Calculated properties

Q: What does r²SCAN give for monoclinic Sr2PdAmO6 in P2_1/c?
A: The energy above the convex hull is 12 meV per atom, the cohesive energy Ec is 5.07 eV atom⁻¹, the D(EF) is 0.04 per eV per atom, the bare electronic specific heat coefficient γ is 0.9 mJ/(mol K²), the theoretical density is 7.47 g/cm3 and the formation energy with SOC is -2.416 eV atom⁻¹.

Task: estimate the PBEsol+DMFT result for MgTaNi2 in P4/mmm (on the lattice of MgTaRh2).
Answer: Sommerfeld coefficient 5.148 mJ/(mol K²)

Q: What does PBEsol+DMFT give for trigonal Ir2Rh in P-3m1?
A: The Sommerfeld coefficient is 7.179 mJ/(mol K²).

Task: estimate the r²SCAN result for tetragonal ZrPd4Zn2In in P4/mmm.
Answer: energy above the convex hull 75 meV per atom, cohesive energy Ec 4.03 eV atom⁻¹, D(EF) 0.42 per eV per atom, bare electronic specific heat coefficient γ 7.84 mJ/(mol K²) and theoretical density 9.88 g/cm3

Q: What does r2SCAN+U give for rhombohedral ZrTiF6 in R-3m?
A: The molar heat capacity at constant volume at 50 K is 44.0 J/(mol K), the molar heat capacity at constant volume at 100 K is 94.4 J/(mol K), the molar heat capacity at constant volume at 200 K is 147.2 J/(mol K), the molar heat capacity at constant volume at 298 K is 169.6 J/(mol K), the molar heat capacity at constant volume at 600 K is 191.2 J/(mol K) and the molar heat capacity at constant volume at 1000 K is 196.0 J/(mol K).

Task: estimate the PBEsol+DMFT result for monoclinic Ti2PS2 in C2/m.
Answer: Sommerfeld coefficient 6.935 mJ/(mol K²)

As measured, Fe (Im-3m) has a standard entropy of 27.2 J/(mol K) (from free-energy function at 298.15 K).
Q: What does PBEsol give for epsilon-Fe?
A: The entropy at 298.15 K is 22.45 J/(mol K).

Task: estimate the r²SCAN result for monoclinic TlAgV2O6 in C2/c.
Answer: molar heat capacity at constant volume at 50 K 68 J/(mol K), molar heat capacity at constant volume at 100 K 115 J/(mol K), molar heat capacity at constant volume at 200 K 166 J/(mol K), molar heat capacity at constant volume at 298 K 194 J/(mol K), molar heat capacity at constant volume at 600 K 229 J/(mol K) and molar heat capacity at constant volume at 1000 K 241 J/(mol K)

Task: estimate the r2SCAN+rVV10 result for rhombohedral AgSb2TeSe3 in R-3m.
Answer: phonon entropy Sph(50 K) 72.1 J/(mol K), phonon entropy Sph(100 K) 156.1 J/(mol K), phonon entropy Sph(200 K) 263.9 J/(mol K), phonon entropy Sph(298 K) 331.1 J/(mol K), phonon entropy Sph(600 K) 451.5 J/(mol K) and phonon entropy Sph(1000 K) 540.4 J/(mol K)

Task: estimate the r²SCAN result for Sc3Ir2Ag in P4/mmm.
Answer: energy above the convex hull 0.0 meV per atom, cohesive energy Ec 5.73 eV atom⁻¹, D(EF) 0.43 per eV per atom, bare electronic specific heat coefficient γ 6.12 mJ/(mol K²), theoretical density 9.80 g/cm3 and formation energy with SOC -0.851 eV atom⁻¹

Q: What does r²SCAN give for orthorhombic Mg3Pd5 in Cmmm?
A: The energy above the convex hull is 0.0 meV per atom, the cohesive energy Ec is 3.83 eV atom⁻¹, the D(EF) is 0.29 per eV per atom, the bare electronic specific heat coefficient γ is 5.44 mJ/(mol K²) and the theoretical density is 8.16 g/cm3.

Task: estimate the PET-OMat, by thermodynamic integration result for orthorhombic NiPd2Te2 in Ibam.
Answer: melting temperature from a universal interatomic potential 724 K, latent heat of fusion (universal MLIP) 61.0 kJ/mol and volume change on melting (universal potential) 6.4 %

Task: estimate the r²SCAN result for trigonal AgIrAsO6 in P-31c.
Answer: phonon entropy Sph(50 K) 16.2 J/(mol K), phonon entropy Sph(100 K) 50.4 J/(mol K), phonon entropy Sph(200 K) 118.8 J/(mol K), phonon entropy Sph(298 K) 180.0 J/(mol K), phonon entropy Sph(600 K) 313.2 J/(mol K) and phonon entropy Sph(1000 K) 422.1 J/(mol K)

Task: estimate the r²SCAN result for delafossite CuInO2 in R-3m.
Answer: molar heat capacity at constant volume at 50 K 19.6 J/(mol K), molar heat capacity at constant volume at 100 K 39.2 J/(mol K), molar heat capacity at constant volume at 200 K 66.0 J/(mol K), molar heat capacity at constant volume at 298 K 80.0 J/(mol K), molar heat capacity at constant volume at 600 K 93.6 J/(mol K) and molar heat capacity at constant volume at 1000 K 97.6 J/(mol K)

Task: estimate the r2SCAN+rVV10, harmonic, at constant volume result for monoclinic Y2GeTe4 in C2/m.
Answer: CV(298 K) from r2SCAN harmonic phonons 170.8 J/(mol K)

Task: estimate the r²SCAN result for monoclinic La6Ir3P in P2_1/m.
Answer: energy above the convex hull 40 meV per atom, cohesive energy Ec 5.74 eV atom⁻¹, D(EF) 0.54 per eV per atom, bare electronic specific heat coefficient γ 12.8 mJ/(mol K²), theoretical density 8.22 g/cm3 and formation energy with SOC -0.882 eV atom⁻¹

Q: What does r2SCAN+rVV10 give for monoclinic ZnNi2Te3 in P2_1/m?
A: The energy above the convex hull is 109 meV per atom, the cohesive energy Ec is 3.38 eV atom⁻¹, the D(EF) is 0.62 per eV per atom, the bare electronic specific heat coefficient γ is 8.76 mJ/(mol K²), the theoretical density is 7.24 g/cm3 and the formation energy with SOC is -0.205 eV atom⁻¹.

Q: What does PBEsol give for monoclinic GaAlSb2 in P2/m?
A: The softest optical mode frequency at q = 0 (negative if unstable) is 35.88 cm-1, the mean linear expansion coefficient α at 300 K is 5.513 ×10⁻⁶ K⁻¹, the Grüneisen parameter at 300 K is 0.628, the constant-pressure heat capacity at 300 K is 93.72 J/(mol K) and the entropy at 298.15 K is 146.48 J/(mol K).

Q: What does r²SCAN give for tetragonal MgHfRh2 in P4/mmm?
A: The energy above the convex hull is 21 meV per atom, the cohesive energy Ec is 5.62 eV atom⁻¹, the D(EF) is 0.12 per eV per atom, the bare electronic specific heat coefficient γ is 1.12 mJ/(mol K²), the theoretical density is 10.71 g/cm3 and the formation energy with SOC is -0.888 eV atom⁻¹.

Experiment gives NiP2 (Pa-3) a heat capacity of 66.96 J/(mol K) (cubic pyrite type, ceramic, 303.64 K, calorimetry with 4He cooling).
Q: What does r²SCAN give for pyrite-type NiP2?
A: The isobaric heat capacity at 300 K is 62.7 J/(mol K), the specific heat capacity at 300 K is 0.521 kJ/(kg K) and the molar electronic heat capacity Ce is 0.3 J/(mol K).

Q: What does PBEsol+DMFT at 600 K with a fixed double counting give for tetragonal MgCoGa in P4_122 (double counting: fixed, bands: pbesol, kelvin: 600)?
A: The smaller of the magnetic-ion shares of the valence and conduction band edge states in DMFT, taken as 0 when no gap exists or a wide band sets it is 0.00 % and the electronic heat capacity coefficient by DMFT is 12.15 mJ/(mol K²).

Q: What does r2SCAN+rVV10 give for amorphous La0.59Si0.41O1.705 (remark: a learned potential made the glass)?
A: The S_vib(300 K) is 2.55 k_B per atom and the ZPVE is 73.5 meV per atom.

Q: What does r²SCAN give for orthorhombic ScMgGa3 in Cmcm?
A: The energy above the convex hull is 27 meV per atom, the cohesive energy Ec is 3.27 eV atom⁻¹, the D(EF) is 0.26 per eV per atom, the bare electronic specific heat coefficient γ is 3.00 mJ/(mol K²) and the theoretical density is 5.13 g/cm3.

Task: estimate the r²SCAN result for cubic VMo in Pm-3m.
Answer: mean linear expansion coefficient α at 300 K 6.228 ×10⁻⁶ K⁻¹, Grüneisen parameter at 300 K 1.658, constant-pressure heat capacity at 300 K 46.84 J/(mol K) and entropy at 298.15 K 53.10 J/(mol K)